Simulation summary

Ga3Rh4MgLa2 (P-4m2, No. 115) by r2SCAN => interband contribution to ε_2 at 3 eV 13, interband contribution to ε_2 at 5 eV 5.4
Sn2ZnMgAs4 (I-4, No. 82), -1% biaxial strain in the (100) plane by PBEsol => strain energy 1.198 meV per atom, average in-plane stress (tensile positive) -0.738 GPa
fcc Ir (Fm-3m, No. 225) by GFN1-xTB (tight binding) => bulk modulus 211 GPa [lab value: bulk modulus 355 GPa]
ordered In0.25Al0.75Te (P63mc, No. 186) by r²SCAN and r²SCAN+rVV10 => wavenumber of the highest-lying longitudinal polar phonon 433 1/cm
As2Te2S (R-3m, No. 166) by r²SCAN+rVV10 => average phonon frequency of the As atoms 119 1/cm, average phonon frequency of the Te atoms 102 1/cm, average phonon frequency of the S atoms 169 1/cm
Sc5P4S (I4/m, No. 87) by r2SCAN (remark: metallic, and in good metals electrons carry most of the heat) => electronic heat conductivity λ_e at 300 K by the Wiedemann–Franz–Lorenz law 52 W/(m·K), bulk/shear modulus ratio 1.40, longitudinal sound velocity v_L 7.71 km/s, transverse sound velocity 4.66 km/s, average acoustic velocity 5.15 km/s, Debye temperature (Θ_D) 579 K, κ_min 1.4 W/(m·K)
α-Bi2Mg3, hole-type charge carriers by HSE06 with spin–orbit coupling => Seebeck coefficient (1e+18 cm⁻³ doping, 600 K) -60 μV K⁻¹, Seebeck coefficient (1e+19 cm⁻³ doping, 600 K) -59 μV K⁻¹, Seebeck coefficient (1e+20 cm⁻³ doping, 600 K) -47 μV K⁻¹, Seebeck coefficient (1e+21 cm⁻³ doping, 600 K) 43 μV K⁻¹
MgZrN2 (R-3m), at 300 K by r2SCAN => cubic-to-harmonic force ratio in percent at classical thermal displacements 12, percent of heat-carrying phonon scattering due to four-phonon processes 6, 100 × κ_C/(κ_P + κ_C) 2
alpha-ZnK2Br4 by r²SCAN+rVV10 => VB1–VB2 splitting 0.03 eV
WRbCsS4 (P21/m, No. 11) by r²SCAN+rVV10 => theoretical min. direct gap 2.42 eV, theoretical band gap with SOC 2.39 eV
Re2Sm3O9 (P-1, No. 2) by r2SCAN => C45 3.5 GPa, C46 -7.5 GPa, C56 4.7 GPa
ZnPdBa4 (C2/c, No. 15) by r2SCAN => 5p orbital population per Ba atom (occupied states) 6.0, DOS-weighted average of E − E_F over occupied Ba 5p states -14.49 eV, 4d orbital population per Pd atom (occupied states) 9.7, DOS-weighted average of E − E_F over occupied Pd 4d states -2.91 eV, 3d orbital population per Zn atom (occupied states) 10, DOS-weighted average of E − E_F over occupied Zn 3d states -7.24 eV
MgNaCl3 (R-3, No. 148) by r2SCAN => electric field gradient V_zz at Na -0.009 ×10²¹ V/m², EFG asymmetry (Na) 0.00, absolute value of eQV_zz/h at the sodium nucleus 0.023 MHz, highest Na NQR frequency 0.012 MHz, electric field gradient V_zz at Mg 0.075 ×10²¹ V/m², EFG asymmetry (Mg) 0.00
Ba2NiTcO6 (R-3m) by r²SCAN+U => ab-plane hole mass 10 m₀, m_h* along c 7.5 m₀
CuPdHfY (F-43m, No. 216) by SevenNet-0 (machine-learned potential) => volume 19 Å3/atom
(001)-oriented NdGeSi surface (Imma, No. 74), terminated by Ge over Nd by r2SCAN => surface energy σ 0.7 J/m2
C11H10N2O2S2 (P-1, No. 2) by r²SCAN+rVV10 shifted to the HSE06 gap => refractive index in the long-wavelength limit 1.94, ion-clamped dielectric constant 3.78, refractive index at 589 nm 2.05, birefringence Δn at long wavelengths 0.635, optical anisotropy Δn (589 nm) 0.791, constringence 11
(10-11)-oriented GaAg2PdY4 surface (R-3m, No. 166), terminated by a half layer of Pd over Y by r2SCAN => vacuum work function 3.1 eV
In3AsS3 (R3m) by r²SCAN+rVV10 => E_form -0.3 eV atom⁻¹
Sn3ZnSr2 (Pmm2, No. 25) by r2SCAN => density of states at the Fermi energy 0.39 per eV per atom
Zr3Mg electrode on a-Al2O3 by r²SCAN with HSE06 band edges (remark: a learned potential made the glass; doubtful) => barrier height Φ_Bp 4.884 eV
CsIrTe2 (R-3m) by r2SCAN => electron effective mass 0.26 m₀
Ga4Rh2NiCa (R-3m, No. 166) by r2SCAN => PDOS(E_F) of calcium 3d orbitals per eV per atom of Ca 0.37, PDOS(E_F) of nickel 3d orbitals per eV per atom of Ni 0.62, PDOS(E_F) of rhodium 4d orbitals per eV per atom of Rh 0.63, PDOS(E_F) of gallium 4s orbitals per eV per atom of Ga 0.051, PDOS(E_F) of gallium 4p orbitals per eV per atom of Ga 0.32
Sc2MgPd2 (P4/mbm) by r2SCAN => interband contribution to ε_2 at 0.5 eV 86, interband contribution to ε_2 at 0.75 eV 61, interband contribution to ε_2 at 1 eV 35, interband contribution to ε_2 at 1.25 eV 23, interband contribution to ε_2 at 1.5 eV 18, interband contribution to ε_2 at 2 eV 12
GeSi7 (P-4m2), +4.5% biaxial strain in the (001) plane by PBEsol => strain energy 37.55 meV per atom, average in-plane stress (tensile positive) 6.232 GPa
BiPt5Mn (P4/mmm, No. 123) by r2SCAN (remark: metallic, and in good metals electrons carry most of the heat) => bulk/shear modulus ratio 2.91, longitudinal sound velocity v_L 3.87 km/s, transverse sound velocity 1.88 km/s, average acoustic velocity 2.11 km/s, Debye temperature (Θ_D) 242 K, κ_min 0.63 W/(m·K)
hexagonal magnesium (0001) on a cubic Ba3SnO (100) substrate, coincidence cell 4 by r²SCAN+rVV10 => work per unit area to separate the interface into two free surfaces 0.993 J/m2, minimum distance across the interface d_min 3.57 angstrom, contact potential difference (CPD) 1.28 eV
double perovskite TaLa2NaO6, at 300 K by r2SCAN => frequency at 50% cumulative lattice thermal conductivity for 100 nm grains 54 1/cm, frequency at 90% cumulative lattice thermal conductivity for 100 nm grains 263 1/cm
MoInBa2O6 (R-3m, No. 166) by HSE06 => theoretical E_g 1.5 eV
Hf2Te (C2/m, No. 12) by r2SCAN => bulk modulus 85 GPa
YNa2Cs3F9 (P-3m1, No. 164) by r2SCAN => nearest-neighbour bond length d(Y–F) 2.17 angstrom, nearest-neighbour bond length d(Na–F) 2.26 angstrom, nearest-neighbour bond length d(Cs–F) 3.13 angstrom
GaYbGe (P63/mmc, No. 194) by r2SCAN => E_form -0.7 eV atom⁻¹